First-principles data

Compound & Symmetry & System & Functional & Remark & Result & experiment \\
\hline
Cs₃Ag & #187 & - & DFT-r2SCAN & - & volume 92 Å³ per atom & - \\
Fe₃Al₃Sn₂ & #2 & - & DFT-r2SCAN & - & shear modulus 56 GPa; Young's modulus 141 GPa & - \\
Cu₃AsS₄ & #7 & - & PET-OMAD-S (machine-learned potential) & - & energy of formation -0.2 eV per atom & Cu3AsS4 (Pmn21): formation enthalpy = -172.2 kJ/mol (powder, 298 K, EMF) \\
non-crystalline Ga/Zn-doped In₂O₃ (18 cation % Ga and 6 cation % Zn) & - & - & r2SCAN+rVV10 & a learned potential made the glass & mean Born charge (Ga) 2.92 e; mean Born charge (In) 3.24 e; mean Born charge (O) -2.13 e; mean Born charge (Zn) 2.18 e & - \\
Pt₃In & #65 & - & r2SCAN+SOC & - & energy of formation -0.3 eV per atom & - \\
ZrIr₂Pd & #123 & neutral palladium vacancy, relative to the pure elements, supercell of 32 atoms & DFT (LDA) & doubtful: it includes the strain energy of another functional's geometry & defect formation energy 3.0 eV & - \\
SrBiTeO₆ & #163 & - & DFT-r2SCAN & - & mean Bader charge (Sr) 1.71 e; mean Bader charge (Bi) 2.22 e; mean Bader charge (Te) 3.39 e; mean Bader charge (O) -1.22 e & - \\
BaAgScSe₃ & #62 & - & r2SCAN+rVV10 & - & electron density of states mass 1.3 m_e; effective density of conduction states at 300 K 3.7e+19 per cm³; distance to the next conduction band 0.00 eV; hole mass 0.61 m_e; hole density of states mass 0.72 m_e; effective density of valence states at 300 K 1.5e+19 per cm³ & - \\
Al₅As₃S₃ & #25 & native arsenic interstitial, growth conditions giving the lowest defect formation energy & r2SCAN with HSE06 band edges & - & formation energy with Fermi level in mid gap 2.32 eV & - \\
Cu₃Bi & #59 & - & MS-PBEl & doubtful: it includes the strain energy of another functional's geometry & energy of formation 0.1 eV per atom & - \\
ScH2Br & R-3m & at 300 K & r2SCAN+rVV10 & - & median speed (heat carriers along the best direction) 2.4 km/s; median lifetime (heat carriers along the best direction) 6.0 ps & - \\
BaSrZn₂Sn₂ (0001) surface & #164 & terminated by a half-occupied layer of Ba over ZnSn & DFT-r2SCAN & - & tensile surface stress averaged over directions -0.1 N/m & - \\
Mg2MnNbO6 & P1 & - & r2SCAN+U & - & distance to the next valence band of its spin 1.03 eV & - \\
Li₂CaHfF₈ & #82 & 300 K & DFT-r2SCAN & - & lattice thermal conductivity 3.9 W/(m K); isotopically pure lattice thermal conductivity 4.0 W/(m K); lattice thermal conductivity in 100 nm grains 2.8 W/(m K); lattice thermal diffusivity 1.3 mm²/s; isochoric heat capacity 3.01 MJ/(m³ K); heat capacity weighted anharmonic linewidth percent of frequency 2.7 & - \\
Cu3Au-type Mn₃Ge & - & +2.4% [001] uniaxial strain, lateral dimensions fixed & DFT-HSE06 & doubtful & lowest optical phonon at the zone centre (negative if imaginary) 141.9 cm⁻¹ & - \\
Ta₂Ru₃Pt₃ & #47 & - & DFT-r2SCAN & - & unscreened plasma energy of free electrons 4.89 eV; least unscreened plasma energy over polarisations 3.90 eV; lowest plasmon 13.79 eV; sunlight absorbed by an opaque piece 40 %; daylight through a 10 nm film 9 %; width of hyperbolic range 0.00 eV & - \\
Ba₂HoUO₆ & #87 & - & r2SCAN+U & - & mean electron mass 3.40 electron masses & - \\
Ba₂CaB₆O₁₂ (101̄10) surface & #167 & terminated by O over O and O, from the bulk band edges & DFT-HSE06 & - & surface electron affinity 0.9 eV & - \\
Ca₂Cu₄Ga₃Sn & #115 & - & DFT-r2SCAN & - & mean Bader basin volume (Ca) 14.1 Å³; mean Bader basin volume (Cu) 17.9 Å³; mean Bader basin volume (Ga) 19.5 Å³; mean Bader basin volume (Sn) 24.3 Å³ & - \\
Ga₂SiSe & #122 & - & DFT-HSE06 & - & theoretical band gap 1.7 eV & - \\
Cs6US6 & R-3 & - & r2SCAN+rVV10 & - & volume 34 Å³ per atom & - \\
ZrTiAs & #139 & - & MACE-MPA-0 (machine-learned potential) & - & volume 18 Å³ per atom & - \\
In₂Ga₃ & #43 & - & DFT-r2SCAN & - & plasma frequency 6.29 eV; rms Fermi velocity 9.24 ×10⁵ m/s; resistivity times mean free path 12.4 ×10⁻¹⁶ Ω m²; lowest plasma frequency 5.72 eV; highest plasma frequency 7.16 eV; resistivity times mean free path along best axis 10.2 ×10⁻¹⁶ Ω m² & - \\
Y₂S₃ & #62 & substitutional magnesium on the yttrium site, on the 4c site with fractional coordinates (0.01, 0.25, 0.19) & r2SCAN with HSE06 band edges & - & transition level above valence band (+1/0) 0.45 eV; transition level below conduction band (+1/0) 1.01 eV; transition level above valence band (0/-1) 0.45 eV; transition level below conduction band (0/-1) 1.01 eV & - \\